Calculated properties

Task: estimate the r²SCAN result for triclinic S32Zr23 (#1).
Answer: elastic shear modulus 45 GPa and Young's modulus (Y) 115 GPa

Task: estimate the r²SCAN result for ZrZnGa4Al10 (P4/mmm).
Answer: elastic shear modulus 41 GPa and Young's modulus (Y) 107 GPa

Q: What does r²SCAN give for ScIn2 (I41/amd)?
A: The elastic shear modulus is 37.2 GPa, the Young's modulus (Y) is 94.5 GPa, the Poisson's ratio ν is 0.27, the crystallographic density Dx is 6.72 g/cm³, the bulk modulus of elasticity is 68.3 GPa and the elastic anisotropy (universal index) is 0.16.

Task: estimate the r²SCAN result for Nb3Cr8Al (R3m).
Answer: elastic shear modulus 89.4 GPa, Young's modulus (Y) 238 GPa, Poisson's ratio ν 0.33, crystallographic density Dx 7.42 g/cm³, bulk modulus of elasticity 232 GPa and elastic anisotropy (universal index) 0.10

Q: What does r²SCAN give for rhombohedral LiRh4Sc3 (#166)?
A: The elastic shear modulus is 51 GPa and the Young's modulus (Y) is 136 GPa.

Q: What does r²SCAN give for Heusler Ni2HfAl (Fm-3m)?
A: The elastic shear modulus is 50 GPa and the Young's modulus (Y) is 136 GPa.

Task: estimate the r²SCAN result for orthorhombic AlNbV (#74).
Answer: elastic shear modulus 87.3 GPa, Young's modulus (Y) 220 GPa, Poisson's ratio ν 0.26, crystallographic density Dx 6.04 g/cm³, bulk modulus of elasticity 153 GPa and elastic anisotropy (universal index) 0.56

Task: estimate the r²SCAN result for hexagonal C3SiV4 (#194).
Answer: elastic shear modulus 154 GPa, Young's modulus (Y) 384 GPa, Poisson's ratio ν 0.25, crystallographic density Dx 5.52 g/cm³, bulk modulus of elasticity 253 GPa and elastic anisotropy (universal index) 0.14

Task: estimate the r²SCAN result for orthorhombic ordered Hf0.5Zr0.5B2 (#47).
Answer: elastic shear modulus 246 GPa, Young's modulus (Y) 555 GPa, Poisson's ratio ν 0.13, crystallographic density Dx 8.59 g/cm³, bulk modulus of elasticity 250 GPa and elastic anisotropy (universal index) 0.15
Experimentally, Hf0.5Zr0.5B2 (alloy, P6/mmm) has a Young's modulus of 528.2 GPa (98% dense, micro-indentation).

Q: What does r²SCAN give for tetragonal CuPdSi2Zr (#119)?
A: The elastic shear modulus is 78.6 GPa, the Young's modulus (Y) is 204 GPa, the Poisson's ratio ν is 0.30, the crystallographic density Dx is 7.02 g/cm³, the bulk modulus of elasticity is 165 GPa and the elastic anisotropy (universal index) is 0.20.

Q: What does r²SCAN+U give for NiIr2O6 (P42/mnm)?
A: The elastic shear modulus is 101 GPa, the Young's modulus (Y) is 265 GPa, the Poisson's ratio ν is 0.31, the crystallographic density Dx is 9.59 g/cm³, the bulk modulus of elasticity is 234 GPa and the elastic anisotropy (universal index) is 2.4.

Q: What does r²SCAN give for orthorhombic Au2RhTa (#51)?
A: The elastic shear modulus is 44.7 GPa, the Young's modulus (Y) is 124 GPa, the Poisson's ratio ν is 0.39, the crystallographic density Dx is 16.8 g/cm³, the bulk modulus of elasticity is 182 GPa and the elastic anisotropy (universal index) is 0.88.

Task: estimate the r²SCAN result for Mg3Ti2Al18 (Fd-3m).
Answer: elastic shear modulus 55.7 GPa, Young's modulus (Y) 138 GPa, Poisson's ratio ν 0.24, crystallographic density Dx 2.76 g/cm³, bulk modulus of elasticity 86.8 GPa and elastic anisotropy (universal index) 0.03

Q: What does r²SCAN give for Ta4Ru5Al (P4/mmm)?
A: The elastic shear modulus is 93.9 GPa, the Young's modulus (Y) is 251 GPa, the Poisson's ratio ν is 0.34, the crystallographic density Dx is 13.7 g/cm³, the bulk modulus of elasticity is 258 GPa and the elastic anisotropy (universal index) is 0.19.

Task: estimate the r²SCAN result for tetragonal Al2Au2Sr (#139).
Answer: elastic shear modulus 29 GPa and Young's modulus (Y) 78 GPa

Q: What does r²SCAN give for Ag2CdGeTe4 (I-4)?
A: The elastic shear modulus is 14 GPa and the Young's modulus (Y) is 38 GPa.